DFT results

monoclinic La₄GeAsS₂ (space group P2/m)
functional: r²SCAN+rVV10
mean net atomic charge of La from Bader analysis: 1.63 e
mean net atomic charge of Ge from Bader analysis: -1.84 e
mean net atomic charge of As from Bader analysis: -1.74 e
mean net atomic charge of S from Bader analysis: -1.46 e

NiB2S4O16 (space group C2/c)
functional: r²SCAN+U
volume: 11.7 Å³/atom

monoclinic V₄CrRh (space group Cm)
functional: DFT (r2SCAN)
maximum on-site magnetic moment: 1.37 μ_B
spontaneous magnetization: 0.00 T
abs((N_↑ − N_↓)/(N_↑ + N_↓)) at EF: 0.00 %
FM stabilisation energy against the most favourable competing order: -6 meV per magnetic atom

monoclinic Pd₂Au₃Sn₂ (space group C2/m)
functional: DFT (r2SCAN)
remark: metallic, and in good metals electrons carry most of the heat
Pugh ratio (K/G): 5.46
longitudinal wave speed cL: 3.29 km s⁻¹
shear sound velocity: 1.26 km s⁻¹
average acoustic velocity: 1.43 km s⁻¹
θ_Debye: 162 K
minimum phonon thermal conductivity: 0.47 W/m-K

orthorhombic SrPdIn₄ (space group Cmcm), neutral strontium vacancy (V_Sr), at the Sr-rich extreme
functional: DFT (r2SCAN)
unrelaxed E_form: 2.93 eV
total magnetic moment change ΔM: 0.0 μ_B

α-VIr, -2.4% [010] uniaxial strain
functional: PET-OMat-S (machine-learned potential)
lowest optical-branch frequency at the BZ center (negative for an imaginary mode): 108.0 cm^-1

SrLaMgTaO6 (space group Pc), Al on Mg's site
functional: r²SCAN with HSE06 band edges
remark: further charges may be stable
zero-phonon transition energy for hole capture by the q = 0 defect: 4.95 eV
lattice relaxation energy for hole capture by the 0 charge state: 1.05 eV
avg. phonon energy (h⁺ capture at q = 0): 67 meV
lower bound to the Huang-Rhys S factor for hole capture at a centre in charge state 0: 15.7
classical barrier height Eb for nonradiative h⁺ capture at q = 0: 3.64 eV
PL band maximum ħω_max for radiative capture of a VBM hole in charge state 0: 3.91 eV

orthorhombic MgTi₅Zn₆ (space group Immm)
functional: DFT (r2SCAN)
remark: metallic, and in good metals electrons carry most of the heat
Pugh ratio (K/G): 1.86
longitudinal wave speed cL: 5.53 km s⁻¹
shear sound velocity: 3.10 km s⁻¹
average acoustic velocity: 3.45 km s⁻¹
θ_Debye: 411 K
minimum phonon thermal conductivity: 1.0 W/m-K

monoclinic C₁₃H₁₆O (space group Cc)
functional: r²SCAN+rVV10
me*[001]: 1.1 m0
electron effective mass perpendicular to the bc plane: 4.0 m0

tetragonal MoCr₃Rh₄ (space group I4/mmm), (100) facet, thickness t = 3.7 Å
functional: PBEsol+SOC
remark: not the ground state; doubtful
WF: 4.78 eV

C9H10Cl2CuN2 (space group P-1)
functional: r²SCAN+rVV10
energy above hull (E_hull): 282 meV atom⁻¹
cohesive energy per atom: 4.64 eV atom⁻¹
mass density: 1.77 g/cc

Li5NpSe5 (space group C2/m)
functional: DFT (r2SCAN)
theoretical lowest direct bandgap: 0.71 eV

tetragonal La₂Ag (space group I4/mcm)
functional: DFT (r2SCAN)
optical reflectivity R at 450 nm: 62 %
optical reflectivity R at 550 nm: 71 %
optical reflectivity R at 633 nm: 70 %
optical reflectivity R at 650 nm: 71 %

monoclinic Na₂LaPuO₆ (space group P2₁/c)
functional: r²SCAN+U
modulus of the Pu atomic spin moment with SO coupling: 1.15 μ_B

monoclinic Ni₃Sn₄ (100) on top of mullite-type Bi₂Al₄O₉ (001)
functional: r²SCAN+rVV10
shortest distance across the interface: 1.88 Å

rhombohedral CdO (space group R3m)
functional: DFT (PBEsol)
volume: 16.1 Å³/atom
lab value: CdO (Fm-3m): volume = 12.94 Å³/atom (diffraction)

hexagonal AgCu₇ (space group P-6m2)
functional: r²SCAN+rVV10
density of states within about 0.2 eV of the Fermi energy: 0.297 states/eV per atom

La4Ni2InGe4 (space group C2/m)
functional: DFT (r2SCAN)
density of states at the Fermi level: 0.42 per eV per atom

HfTaNb2C4 (space group P2/m)
functional: DFT (r2SCAN)
optical reflectivity R at 450 nm: 31 %
optical reflectivity R at 550 nm: 35 %
optical reflectivity R at 633 nm: 48 %
optical reflectivity R at 650 nm: 50 %

monoclinic Mg₅CdS₆ (space group C2/m), hole-type charge carriers
functional: r²SCAN + spin-orbit coupling
Seebeck coefficient (1e+18 cm⁻³ doping, 300 K): 482 μV K⁻¹
Seebeck coefficient (1e+19 cm⁻³ doping, 300 K): 288 μV K⁻¹
Seebeck coefficient (1e+20 cm⁻³ doping, 300 K): 128 μV K⁻¹
Seebeck coefficient (1e+21 cm⁻³ doping, 300 K): 97 μV K⁻¹

shandite Rh₃Sn₂S₂ (space group R-3m), (10-11) facet, outermost layer half a plane of RhSn, subsurface S
functional: DFT (r2SCAN)
WF: 4.74 eV

tetragonal TiNbCu₂Si₄ (space group P4mm)
functional: DFT (r2SCAN)
imaginary part of the interband dielectric function at 0.5 eV: 27
imaginary part of the interband dielectric function at 0.75 eV: 29
imaginary part of the interband dielectric function at 1 eV: 25
imaginary part of the interband dielectric function at 1.25 eV: 27
imaginary part of the interband dielectric function at 1.5 eV: 27
imaginary part of the interband dielectric function at 2 eV: 27

triclinic V₂Te₂O₇F₂ (space group P-1)
functional: r²SCAN+U+rVV10
shear modulus μ: 38.1 GPa
Young modulus: 91.4 GPa
Poisson coefficient: 0.20
mass density: 5.09 g/cc
bulk modulus of elasticity: 43.2 GPa
Ranganathan–Ostoja-Starzewski anisotropy index: 2.0

Ga2Sn2O5 (space group Ccc2)
functional: r²SCAN+rVV10
mass density: 5.04 g/cc
energy above the convex hull of competing phases: 119 meV atom⁻¹
cohesive energy per atom: 4.75 eV atom⁻¹